First-principles data

CuAu2VTe4 (space group P-42m, #111) | r²SCAN+rVV10 | bulk elastic modulus: 34 GPa
Ba2CuTeO6 (space group I4/mmm, #139) | DFT-r2SCAN | bulk elastic modulus: 119 GPa
Zn2FeTeO6 (space group P1, #1) | r²SCAN+U | bulk elastic modulus: 168 GPa
cubic LiI | DFT (LDA) | bulk elastic modulus: 26 GPa; vs observed: bulk modulus = 17.27 GPa (rocksalt, 298 K, isothermal, from compiled elastic constants)
GdTe2 (space group Immm) | DFT-r2SCAN | bulk elastic modulus: 46 GPa
corundum-type Ti2O3 (space group R-3c) | optB88-vdW | bulk elastic modulus: 222 GPa; vs observed: bulk modulus = 206.44 GPa (α-Al2O3 type, 296 K, isothermal, Hill average of single-crystal constants, ultrasonic pulse)
K2Mg(CO3)2 (space group R-3m) | r²SCAN0 | bulk elastic modulus: 66 GPa; vs observed: bulk modulus = 57 GPa (single crystal, synchrotron single-crystal XRD in a diamond-anvil cell)
V6WGe (space group Pm-3, #200) | DFT-r2SCAN | bulk elastic modulus: 204 GPa
Ti3Ni4Bi4 (space group I-42m, #121) | DFT-r2SCAN | bulk elastic modulus: 109 GPa
CuAu2Zn3 (space group Cmmm) | DFT-r2SCAN | bulk elastic modulus: 134 GPa
LaGeN2F (space group Cmcm, #63) | DFT-PBEsol | bulk elastic modulus: 55 GPa
Y4CuZn (space group P4/mmm, #123) | DFT-HSE06 | bulk elastic modulus: 53 GPa
SrGa2Al3 (space group C2/m) | DFT-r2SCAN | bulk elastic modulus: 59 GPa
VCr2B6 (space group P6/mmm, #191) | DFT-r2SCAN | bulk elastic modulus: 250 GPa
Fe7Co5PdNi (space group P4mm, #99) | PET-OMat-S (machine-learned potential) | bulk elastic modulus: 169 GPa
LaZnAl (space group C2/m) | DFT-r2SCAN | bulk elastic modulus: 56 GPa
ZrSi2O6 (space group C2/c, #15) | DFT-r2SCAN | bulk elastic modulus: 100 GPa
FrNiH (space group Cmcm, #63) | DFT-HSE06 | bulk elastic modulus: 18 GPa
Fe6O7F5 (space group Pm, #6) | r²SCAN+U | bulk elastic modulus: 137 GPa
SrCa3Au4As4 (space group C2/m, #12) | DFT-PBEsol | bulk elastic modulus: 67 GPa
Sc2RhSn6 (space group Cmmm, #65) | DFT-r2SCAN | bulk elastic modulus: 74 GPa
Na2YInO4 (space group P2/m, #10) | DFT-PBEsol | bulk elastic modulus: 92 GPa
ZrNiP2 (space group P4/nmm, #129) | DFT-r2SCAN | bulk elastic modulus: 161 GPa
η-Mn3N2 (space group I4/mmm) | DFT-r2SCAN | bulk elastic modulus: 138 GPa
YScO2 (space group R-3m) | DFT-r2SCAN | bulk elastic modulus: 123 GPa
SrMg2As2 (space group P63/mmc, #194) | DFT-r2SCAN | bulk elastic modulus: 51 GPa
MgAl2Se4 (space group P-42m, #111) | r²SCAN+rVV10 | bulk elastic modulus: 46 GPa
Hf2BiP (space group P63/mmc, #194) | DFT-r2SCAN | bulk elastic modulus: 120 GPa
Sc3Hf5N8 (space group R-3m, #166) | DFT-r2SCAN | bulk elastic modulus: 254 GPa
CuMn3O4 (space group C2/m, #12) | r²SCAN+U | bulk elastic modulus: 135 GPa
SrSc2Pt3 (space group Pnma, #62) | DFT-r2SCAN | bulk elastic modulus: 96 GPa
FeAu2InO6 (space group C2/c, #15) | r²SCAN+U | bulk elastic modulus: 171 GPa